DFT results

Formula  Symmetry  System  Functional  Remark  Result  measured
Tl2PdAs2Se6  P-3  -  r2SCAN+rVV10  -  magnetic moment 0.00 μB/atom  -
palladium ditelluride  No. 164  -  r2SCAN+rVV10  -  density 8.18 g/cm³; energy above competing phases -52 meV/atom; cohesive energy 3.50 eV/atom; states at Fermi level 0.47 per eV per atom  density = 8.29 g/cm³ (CdI2 type, polycrystal)
Mo1 N1 P1  No. 31  -  r²SCAN  -  volume 12.4 Å³/atom  -
GaIn3P2As2 grown cation-first on AlGa3As2Sb2 that is strained by −0.9%  -  -  VASP (PBE)  positive if it keeps its carrier in the second material  valence band offset 0.432 eV; conduction band offset -0.208 eV  -
ZrTi2O2  Cmmm  -  r²SCAN  -  volume 12.2 Å³/atom  -
yttrium aluminum silicide YAlSi2  No. 164  -  GGA-PBEsol  -  magnetic moment 0.00 μB/atom  -
NaCl-type manganese telluride  -  -  r2SCAN+rVV10  -  density 6.23 g/cm³; energy above competing phases 57 meV/atom; cohesive energy 3.49 eV/atom  MnTe (P63/mmc): cohesive energy = 585 kJ/mol (heats of formation); MnTe (hexagonal, P63/mmc): density = 6 g/cm³ (298 K)
B1 H1 Zr1  No. 194  -  GGA-PBE  -  density 5.88 g/cm³; energy above competing phases 12 meV/atom; cohesive energy 5.69 eV/atom; states at Fermi level 0.13 per eV per atom  -
hafnium platinum sulfide HfPtS4  No. 10  -  PBE+D3(BJ)  -  volume 19.7 Å³/atom  -
2H-WS2  P63/mmc  sheet, 3 layers  LDA  -  cleavage energy 0.20 J/m2  -
Ba3 O9 Te2  No. 194  -  r²SCAN  -  volume 15.3 Å³/atom  volume = 15.19 Å³/atom (diffraction)
B1 La1 Mg1 O4  No. 14  -  r²SCAN  -  density 4.44 g/cm³; cohesive energy 6.46 eV/atom  -